Calculated properties

With r²SCAN, we obtain for CaPd2Sb (#166) a formation enthalpy of -0.77 eV/atom.
With r²SCAN, we obtain for YScGe2 (Pmc21) a real part of the relative permittivity at 633 nm of 8.7 and an ε2 at 633 nm of 14.
Calculations on AlNaSe2 (#140) with r²SCAN yield an Al 3p orbital occupancy per atom of 1.7, a Se 4p orbital occupancy per atom of 4.8 and an occupied Se 4p band center relative to the valence band maximum of -1.96 eV.
With PBEsol+DMFT, we obtain for MoN4Zr4 (#87) (biaxial ε∥ = -1.5%, (001) plane) a maximum PM-phase persistent d-shell moment of 0.132 μ_B, a largest instantaneous d-shell magnetic moment of 1.720 μ_B and a QP mass enhancement of 1.080.
Calculations on Ca2SrTe3 (#71) with vdW-DF3-opt2 (remark: without LO-TO splitting) yield a highest optical phonon frequency at Γ of 182 cm^-1.
Calculations on AlN7Sc5Y (#160) (under uniaxial strain of -3% in the [1-100] direction) with MACE-MPA-0 (machine-learned potential) yield a softest optical mode frequency at q = 0 (negative if unstable) of 85.00 cm^-1.
With r2SCAN+rVV10 shifted to the HSE06 gap, we obtain for LiMnRbSe2 (#119) an optical absorption edge at 1 μm⁻¹ (direct transitions only) of 3.49 eV, a calculated E_onset − Eg of 0.35 eV, an optical absorption edge at 10 μm⁻¹ (direct transitions only) of 3.80 eV, a linear absorption coefficient (direct transitions, 589 nm) of 0.00 per μm and a theoretical maximum power conversion efficiency of a 0.5 μm thick solar cell from direct absorption of 1.1 %.
Calculations on PtZnAl (Cmcm) with r²SCAN yield an EFG Vzz (Zn) of 9.81 ×10²¹ V/m², a ηQ(Zn) of 0.23, a Zn quadrupolar coupling constant CQ (absolute value) of 28.9 MHz, a maximum zinc nuclear quadrupole resonance (NQR) frequency of 8.59 MHz, an EFG Vzz (Al) of -0.52 ×10²¹ V/m² and a ηQ(Al) of 0.62.
Calculations on O6Pb3Sn (#148) (under uniaxial strain of -1% in the [11-20] direction) with r²SCAN yield a calculated direct gap Eg,dir of 1.786 eV.
Calculations on Cr2GaTe6Tl3 (#12) with r2SCAN+rVV10 yield a DOS at the Fermi level (SOC included) of 0.24 per eV per atom.
Calculations on Sr4Ag3Ge (Pmm2) with r²SCAN yield a Sr 4d partial density of states at the Fermi level per eV per Sr atom of 0.62, an Ag 4d partial density of states at the Fermi level per eV per Ag atom of 0.034, a Ge 4s partial density of states at the Fermi level per eV per Ge atom of 0.023 and a Ge 4p partial density of states at the Fermi level per eV per Ge atom of 0.86.
Calculations on P-4m2 InGaAs2(001) [zincblende (100)] on F-43m GaAs(100), fit 2 with r2SCAN+rVV10 yield a shortest interfacial contact distance of 2.44 Å.
Calculations on NaNbTe2 (#166) with r²SCAN yield a theoretical density of 5.66 g cm⁻³, an E_hull (compound itself excluded from the hull) of 126 meV atom⁻¹, a cohesive energy Ec of 3.66 eV/atom and an electronic DOS g(EF) of 0.38 per eV per atom.
With DD-RSH-CAM with spin-orbit coupling, we obtain for NaCuSiS3 (Cc) a calculated VBM–CBM gap of 4.31 eV.
Calculations on RbAgThSe3 (Cmcm) with r2SCAN+rVV10 yield an rms displacement of Th along the a axis at 298 K of 0.078 Å, an rms displacement of Th along the b axis at 298 K of 0.113 Å, a u_rms of Th along c at 298 K of 0.084 Å, an rms displacement of Se along the a axis at 298 K of 0.101 Å, an rms displacement of Se along the b axis at 298 K of 0.114 Å and a u_rms of Se along c at 298 K of 0.105 Å.
With r2SCAN+rVV10 with HSE06 band edges, we obtain for the Cd self-interstitial (Cd_i) in zinc-blende cadmium(II) telluride (#216) (growth conditions most conducive to defect formation) (remark: further charges may be stable) a defect formation enthalpy with the Fermi energy at midgap of 1.04 eV.
Calculations on PSc3Te (#11) with r²SCAN yield a minimum Sc–P interatomic distance of 2.61 Å and a minimum Sc–Te interatomic distance of 2.99 Å.
With HSE06, we obtain for spinel AgIn5S8 a calculated direct gap Eg^dir of 1.01 eV.
With HSE06, we obtain for AuLa3 (#123) a DOS near EF (about ±0.2 eV) of 1.236 states/eV per atom and a Fermi velocity averaged over the Fermi surface of 2.916 10⁵ m/s.
With r²SCAN, we obtain for B3ErMo (#11) a shear elastic modulus of 166 GPa, a Young modulus of 395 GPa, a transverse contraction ratio of 0.19, a theoretical density of 8.69 g cm⁻³, a B of 209 GPa and an AU of 0.20.
Calculations on Cr2FePd9 (P4/mmm) with r²SCAN (remark: metallic, and in good metals electrons carry most of the heat) yield a ratio of bulk modulus to shear modulus of 2.83, a longitudinal elastic wave velocity (vl) of 4.90 km s⁻¹, a S-wave velocity VS of 2.40 km s⁻¹, an average acoustic velocity of 2.69 km s⁻¹, a θD of 328 K and a κL,min of 0.90 W/mK.
Calculations on Al4GaRhSc (#123) with r²SCAN yield a DOS near EF (about ±0.4 eV) of 0.266 states/eV per atom.
With r2SCAN+rVV10, we obtain for cubic indium phosphide (110) with a tetragonal PZT 50/50 (100) [perovskite (110)] overlayer, coincidence cell 2 a shortest interfacial contact distance of 2.13 Å.
As measured, Fe3H6KO14S2 (R-3m) has a Curie-Weiss temperature of -828 K. With r2SCAN+U, we obtain for K-jarosite (Fe3H6KO14S2) a Weiss constant θ of -445 K.